First-principles data

Formula & Symmetry & Case & Method & Result & measured \\
\hline
Mg2PtZn & Cmcm & - & r2SCAN & DOS at E$_{F}$ with SOC 0.34 per eV per atom; SOC-corrected cohesive energy 3.11 eV atom⁻¹ & - \\
Ni$_{5}$ZrO$_{4}$(BO$_{3}$)$_{2}$ & Pmc2$_{1}$ & - & r2SCAN+U & saturation magnetisation μ_0M_s 0.13 T & - \\
CaZn2F6 & P-31m & - & r2SCAN & calculated VBM–CBM gap 5.48 eV & - \\
chalcopyrite copper gallium sulfide & - & - & Boltzmann equation in r2SCAN & wave-like tunneling fraction of the lattice thermal conductivity at 300 K from the Boltzmann transport equation with r2SCAN 1.51 %; κ$_{L}$ anisotropy (max/min) at 300 K from the r²SCAN phonon BTE 1.13; lattice contribution to the thermal conductivity along the least conducting axis at 300 K, calculated by solving the BTE with the r²SCAN functional 10.67 W m⁻¹ K⁻¹; average phonon broadening relative to mode frequency at 300 K from the BTE with the r2SCAN functional 2.78 %; BTE-calculated mean phonon thermal conductivity κ$_{ph}$ at 300 K using the r²SCAN functional 11.14 W m⁻¹ K⁻¹ & thermal conductivity = 9.3 W/(m K) (295 K) \\
In$_{2}$HfF$_{6}$ (indium hafnium fluoride) & P-3m1 & - & HSE06 & optical dielectric constant 3.21; index of refraction 1.79; birefringence Δn 0.130; below-gap reflectance 0.080; electronic polarizability volume 15.8 Å³ per formula unit & - \\
Sr-Rh-Cu-Zn compound Sr$_{4}$RhCuZn$_{2}$ & P-6m2 & - & r2SCAN+rVV10 & 4d-projected electron count per Rh site in the occupied bands 9.0; rhodium 4d band centre (filled states only, Fermi level at zero) -1.92 eV; 3d-projected electron count per Cu site in the occupied bands 9.9; copper 3d band centre (filled states only, Fermi level at zero) -3.16 eV; 3d-projected electron count per Zn site in the occupied bands 10; zinc 3d band centre (filled states only, Fermi level at zero) -7.36 eV & - \\
Ba2Cu2NpSe5 & C2/m & - & r2SCAN+rVV10 & magnitude of the Np spin magnetic moment with spin-orbit coupling 2.96 μ_B & - \\
Sr-Zn-Al compound Sr$_{3}$Zn$_{2}$Al & Pnma & - & r2SCAN & 3d-projected electron count per Zn site in the occupied bands 10; zinc 3d band centre (filled states only, Fermi level at zero) -7.28 eV; 3p-projected electron count per Al site in the occupied bands 3.6; aluminum 3p band centre (filled states only, Fermi level at zero) -1.69 eV & - \\
C22H24N2NiO8 & P-1 & - & r2SCAN+rVV10 & energy above the hull (EAH) 151 meV/atom; cohesion energy 4.98 eV atom⁻¹; density 1.71 g/cm³ & - \\
Ca3MgO4 & Cmmm & -0.8% uniaxial strain along [001] & LDA & calculated VBM–CBM gap 3.74 eV & - \\
C12H14FeN4O6 & P-1 & - & r2SCAN+rVV10 & V$_{zz}$(Fe) 14.9 ×10²¹ V/m²; asymmetry parameter of the electric field gradient at Fe 0.45 & - \\
LiSrP (lithium strontium phosphide) & R-3m & - & GW (G₀W₀@r2SCAN) & calculated VBM–CBM gap 2.29 eV & - \\